Reported measurements

compound, source, volume of the conventional unit cell [Å³]
"MnGe (cubic B20 (FeSi type), P213, Z = 4, single crystal X-ray diffraction)", lab-measured, 110
"GaH11C5NCl3 (P-1, 42 atoms per cell, 123 K, diffraction)", lab-measured, 507